First-principles data

| formula | symmetry | experimental value | theory | result |
|---|---|---|---|---|
| InV2O6 | C2 | - | HSE | largest magnitude of the magnetisation integrated over one V-centred atomic sphere 0.75 μ_B |
| Nb4WSe10 | R3m | - | HSE | largest magnitude of the magnetisation integrated over one Nb-centred atomic sphere 0.60 μ_B |
| AgMn4O8 | C2/m | - | HSE | largest magnitude of the magnetisation integrated over one Mn-centred atomic sphere 3.16 μ_B |
| KAgF3 | Pnma | ordered moment 0.47 μB (orthorhombic distorted perovskite, for Ag, 2 K, powder neutron diffraction) | HSE | largest magnitude of the magnetisation integrated over one Ag-centred atomic sphere 0.59 μ_B; largest magnitude of the magnetisation integrated over one F-centred atomic sphere 0.10 μ_B |
| Li2Fe4O3F8 | P-1 | - | HSE | largest magnitude of the magnetisation integrated over one Fe-centred atomic sphere 3.98 μ_B; largest magnitude of the magnetisation integrated over one F-centred atomic sphere 0.13 μ_B |
| Ca3Fe7Si6O24 | P1 | - | HSE | largest magnitude of the magnetisation integrated over one Fe-centred atomic sphere 4.09 μ_B; largest magnitude of the magnetisation integrated over one O-centred atomic sphere 0.12 μ_B |
| MgTi2O4 | I41/a | - | HSE | largest magnitude of the magnetisation integrated over one Ti-centred atomic sphere 0.67 μ_B |
| RbCaMnBr5 | C2/c | - | HSE | largest magnitude of the magnetisation integrated over one Mn-centred atomic sphere 4.44 μ_B |
| Cu2GaRuO4 | P-3m1 | - | HSE | largest magnitude of the magnetisation integrated over one Ru-centred atomic sphere 0.68 μ_B |
| ZnMoF6 | C2/m | - | HSE | largest magnitude of the magnetisation integrated over one Mo-centred atomic sphere 1.10 μ_B |
| In2UCl6 | P21/c | - | HSE | largest magnitude of the magnetisation integrated over one U-centred atomic sphere 1.87 μ_B |
| C4H12CuN10O2 | P21/c | - | HSE | largest magnitude of the magnetisation integrated over one Cu-centred atomic sphere 0.73 μ_B |
| Ba6Rh5O15 | R32 | - | HSE | largest magnitude of the magnetisation integrated over one Rh-centred atomic sphere 0.55 μ_B |
| Cd2MnPaO6 | P-1 | - | HSE | largest magnitude of the magnetisation integrated over one Mn-centred atomic sphere 3.37 μ_B |
| AcMnGeO5 | C2/c | - | HSE | largest magnitude of the magnetisation integrated over one Mn-centred atomic sphere 3.23 μ_B |
| Rb4UBr7 | C2/m | - | HSE | largest magnitude of the magnetisation integrated over one U-centred atomic sphere 2.76 μ_B |